With DFT (r2SCAN), we obtain for Ga3ZnRh4Ca2 [P-4m2, tetragonal] an ε_2 at 3 eV excluding the intraband (Drude) term of 9.2 and an ε_2 at 5 eV excluding the intraband (Drude) term of 4.2.

With DFT (r2SCAN), we obtain for In2SnB6O12 [R-3] a theoretical density of 3.93 g/cm³ and a cohesive energy per atom of 5.98 eV/atom.

With DFT (r2SCAN), we obtain for AlInMgY [Pmmm, orthorhombic] a number of electrons in occupied 4d states per Y atom of 2.6, an occupied Y 4d band centre relative to E_F of -1.81 eV, a number of electrons in occupied 5s states per In atom of 1.2, an occupied In 5s band centre relative to E_F of -5.75 eV, a number of electrons in occupied 5p states per In atom of 2.5 and an occupied In 5p band centre relative to E_F of -2.49 eV.

With r²SCAN+U, we obtain for Sr3NiScO6 [C2/c] a number of electrons in occupied 3d states per Ni atom of 8.1, a Ni 3d-band center vs. VBM (occupied states) of -3.59 eV, a number of electrons in occupied 3d states per Sc atom of 1.3, a Sc 3d-band center vs. VBM (occupied states) of -2.77 eV, a number of electrons in occupied 2p states per O atom of 5.2 and an O 2p-band center vs. VBM (occupied states) of -2.36 eV.

Calculations on the arsenic-carbon pair (As_Si–C_O) in low quartz (SiO2) with PBE0 (remark: As_Si–C_O(+1) can rearrange into a lower defect; As_Si–C_O can rearrange into a lower defect; the host may rearrange around As_Si–C_O(+2)) yield an ε(2+/+) − E_v of 1.38 eV.

Calculations on Bi4La2O9 [C2, monoclinic] with DFT (r2SCAN) (remark: without LO-TO splitting) yield a maximum zone-center phonon frequency (no LO-TO splitting) of 595 cm⁻¹.

Calculations on KGe2Cl6 [C2/m, monoclinic] with r²SCAN+rVV10 yield an ε_2 at 0.5 eV excluding the intraband (Drude) term of 0.00, an ε_2 at 0.75 eV excluding the intraband (Drude) term of 0.00, an ε_2 at 1 eV excluding the intraband (Drude) term of 0.00, an ε_2 at 1.25 eV excluding the intraband (Drude) term of 0.00, an ε_2 at 1.5 eV excluding the intraband (Drude) term of 0.00 and an ε_2 at 2 eV excluding the intraband (Drude) term of 0.00.

In the lab, IrSe2 (Pnma) shows a volume of 19.35 Å³/atom (diffraction). Calculations on IrSe2 [P42/mnm] with optB88-vdW yield a V/N of 21.5 Å³ per atom.

Calculations on AcInSn2Br8 [P-1] with r²SCAN+rVV10 yield a number of electrons in occupied 5s states per In atom of 1.9, an In 5s-band center vs. VBM (occupied states) of -2.28 eV, a number of electrons in occupied 5p states per In atom of 0.8, a number of electrons in occupied 6d states per Ac atom of 1.6, a number of electrons in occupied 5f states per Ac atom of 0.4 and an Ac 5f-band center vs. VBM (occupied states) of -2.35 eV.

With DFT (r2SCAN), we obtain for the 121Sb Mössbauer spectrum of Rh4BaSb2O12 [I4/m, tetragonal] a Sb IS vs. InSb of 5.76 mm/s, an eQV_zz(Sb) of -3.08 mm/s, a Sb-site V_zz of 7.03 ×10²¹ V/m² and an antimony electric field gradient (EFG) asymmetry parameter of 0.21.

With rev-vdW-DF2, we obtain for Cs3Ag2Cl [P4/mmm] a softest optical mode frequency at q = 0 (negative if unstable) of 24.89 cm⁻¹.

Experiment gives NbCr2 (Fd-3m) a mean speed of sound of 3.695 km/s (from measured elastic moduli) and a Debye temperature of 454 K. Calculations on C15 NbCr2 [Fd-3m] with DFT (r2SCAN) (remark: metallic, and in good metals electrons carry most of the heat) yield an electronic thermal conductivity from the Wiedemann–Franz law at 300 K of 13 W/(m K), a B/G ratio of 3.83, a longitudinal sound velocity of 6.44 km s⁻¹, a v_t of 2.83 km s⁻¹, an average speed of sound of 3.20 km s⁻¹, a θ_D of 397 K and a theoretical minimum κ_L of 1.2 W/(m K).